DFT results

crystal & space group & case & theory & result & expt. \\
\hline
rutile germanium dioxide & - & temperature: 300 & HSE & lattice thermal conductivity in its best direction at 300 K by the Boltzmann equation in HSE06 62.85 W/(m K); mean lattice thermal conductivity with one isotope of each element at 300 K by the Boltzmann equation in HSE06 48.94 W/(m K); share of the heat-carrying phonons' scattering that is by four-phonon collisions at 300 K by the Boltzmann equation in HSE06 2.5 %; free path beyond which half of the heat is carried at 300 K by the Boltzmann equation in HSE06 63.0 nm; lattice thermal conductivity along a at 300 K by the Boltzmann equation in HSE06 38.28 W/(m K); lattice thermal conductivity along b at 300 K by the Boltzmann equation in HSE06 38.28 W/(m K) & GeO2 (P42/mnm): thermal conductivity = 52.9 W/(m K) (film, 1100 nm, along c, 300 K, time-domain thermoreflectance) \\
ordered Mg0.25Zn0.75O & Pmn21, no. 31 & temperature: 300 & HSE & lattice thermal conductivity in its best direction at 300 K by the Boltzmann equation in HSE06 34.35 W/(m K); mean lattice thermal conductivity with one isotope of each element at 300 K by the Boltzmann equation in HSE06 34.16 W/(m K); share of the heat-carrying phonons' scattering that is by four-phonon collisions at 300 K by the Boltzmann equation in HSE06 6.8 %; free path beyond which half of the heat is carried at 300 K by the Boltzmann equation in HSE06 194.7 nm; lattice thermal conductivity along a at 300 K by the Boltzmann equation in HSE06 31.52 W/(m K); lattice thermal conductivity along b at 300 K by the Boltzmann equation in HSE06 30.34 W/(m K) & - \\
Ag2PdPtS4 & C2/m, no. 12 & temperature: 300 & HSE & lattice thermal conductivity in its best direction at 300 K by the Boltzmann equation in HSE06 16.96 W/(m K); mean lattice thermal conductivity with one isotope of each element at 300 K by the Boltzmann equation in HSE06 12.04 W/(m K); share of the heat-carrying phonons' scattering that is by four-phonon collisions at 300 K by the Boltzmann equation in HSE06 18.0 %; free path beyond which half of the heat is carried at 300 K by the Boltzmann equation in HSE06 60.0 nm; lattice thermal conductivity along a at 300 K by the Boltzmann equation in HSE06 12.22 W/(m K); lattice thermal conductivity along b at 300 K by the Boltzmann equation in HSE06 16.96 W/(m K) & - \\
BeNH & P4/nmm & temperature: 300 & HSE06+D3 & lattice thermal conductivity in its best direction at 300 K by the Boltzmann equation in HSE06 138.40 W/(m K); mean lattice thermal conductivity with one isotope of each element at 300 K by the Boltzmann equation in HSE06 96.11 W/(m K); share of the heat-carrying phonons' scattering that is by four-phonon collisions at 300 K by the Boltzmann equation in HSE06 14.5 %; free path beyond which half of the heat is carried at 300 K by the Boltzmann equation in HSE06 92.9 nm; lattice thermal conductivity along a at 300 K by the Boltzmann equation in HSE06 138.40 W/(m K); lattice thermal conductivity along b at 300 K by the Boltzmann equation in HSE06 138.40 W/(m K) & - \\
ZnSnTeO6 & P42nm & temperature: 300 & HSE & lattice thermal conductivity in its best direction at 300 K by the Boltzmann equation in HSE06 14.54 W/(m K); mean lattice thermal conductivity with one isotope of each element at 300 K by the Boltzmann equation in HSE06 14.73 W/(m K); share of the heat-carrying phonons' scattering that is by four-phonon collisions at 300 K by the Boltzmann equation in HSE06 6.0 %; free path beyond which half of the heat is carried at 300 K by the Boltzmann equation in HSE06 59.1 nm; lattice thermal conductivity along a at 300 K by the Boltzmann equation in HSE06 14.21 W/(m K); lattice thermal conductivity along b at 300 K by the Boltzmann equation in HSE06 14.21 W/(m K) & - \\
ordered Ba0.25Sr0.75O & Pm-3m, no. 221 & temperature: 300 & HSE & lattice thermal conductivity in its best direction at 300 K by the Boltzmann equation in HSE06 3.79 W/(m K); mean lattice thermal conductivity with one isotope of each element at 300 K by the Boltzmann equation in HSE06 3.80 W/(m K); share of the heat-carrying phonons' scattering that is by four-phonon collisions at 300 K by the Boltzmann equation in HSE06 18.7 %; free path beyond which half of the heat is carried at 300 K by the Boltzmann equation in HSE06 21.6 nm; lattice thermal conductivity along a at 300 K by the Boltzmann equation in HSE06 3.79 W/(m K); lattice thermal conductivity along b at 300 K by the Boltzmann equation in HSE06 3.79 W/(m K) & - \\
wurtzite beryllium telluride & P63mc, no. 186 & temperature: 300 & HSE & lattice thermal conductivity in its best direction at 300 K by the Boltzmann equation in HSE06 69.32 W/(m K); mean lattice thermal conductivity with one isotope of each element at 300 K by the Boltzmann equation in HSE06 144.60 W/(m K); share of the heat-carrying phonons' scattering that is by four-phonon collisions at 300 K by the Boltzmann equation in HSE06 10.5 %; free path beyond which half of the heat is carried at 300 K by the Boltzmann equation in HSE06 149.6 nm; lattice thermal conductivity along a at 300 K by the Boltzmann equation in HSE06 69.32 W/(m K); lattice thermal conductivity along b at 300 K by the Boltzmann equation in HSE06 69.32 W/(m K) & - \\
ordered Cd0.25Zn0.75S & P3m1, no. 156 & - & HSE & lattice thermal conductivity in its best direction at 300 K by the Boltzmann equation in HSE06 14.38 W/(m K) & - \\